Crystal & Symmetry & expt. & Theory & Result \\
\hline
rhombohedral Pa7LaO19 & R3m, No. 160 & - & r²SCAN & modulus of rigidity 69 GPa; Young's modulus of elasticity 184 GPa \\
cubic Ga8As7P & F-43m, No. 216 & - & r²SCAN & modulus of rigidity 49 GPa; Young's modulus of elasticity 120 GPa \\
tetragonal Lu2Si2O7 & P43212, No. 96 & Lu2Si2O7 (C2/m): Young's modulus 178 GPa; Lu2Si2O7 (thortveitite type, monoclinic, C2/m): density 6.23 g/cm³ & r²SCAN & modulus of rigidity 82.0 GPa; Young's modulus of elasticity 212 GPa; Poisson's ratio (μ) 0.29; theoretical density 6.70 g/cm3; K 171 GPa; universal anisotropy factor AU 0.53 \\
tetragonal Ni8Hf & I4/mmm, No. 139 & - & r²SCAN & modulus of rigidity 91.7 GPa; Young's modulus of elasticity 239 GPa; Poisson's ratio (μ) 0.31; theoretical density 10.4 g/cm3; K 205 GPa; universal anisotropy factor AU 0.75 \\
orthorhombic MoGe2 & Pnma, No. 62 & MoGe2 (β, MoSi2 type, I4/mmm): density 8.91 g/cm³ (calculated from X-ray cell) & r²SCAN & modulus of rigidity 124 GPa; Young's modulus of elasticity 301 GPa; Poisson's ratio (μ) 0.21; theoretical density 8.50 g/cm3; K 172 GPa; universal anisotropy factor AU 0.06 \\
rhombohedral Zr3O & R-3c, No. 167 & - & r²SCAN & modulus of rigidity 63.8 GPa; Young's modulus of elasticity 166 GPa; Poisson's ratio (μ) 0.30; theoretical density 6.69 g/cm3; K 140 GPa; universal anisotropy factor AU 0.49 \\
monoclinic Cu2La2O5 & C2/c, No. 15 & - & r²SCAN & modulus of rigidity 61.4 GPa; Young's modulus of elasticity 161 GPa; Poisson's ratio (μ) 0.31; theoretical density 6.93 g/cm3; K 142 GPa; universal anisotropy factor AU 0.13 \\
CaPdGe2 & Immm & - & r²SCAN & modulus of rigidity 36.0 GPa; Young's modulus of elasticity 94.9 GPa; Poisson's ratio (μ) 0.32; theoretical density 6.12 g/cm3; K 85.8 GPa; universal anisotropy factor AU 0.66 \\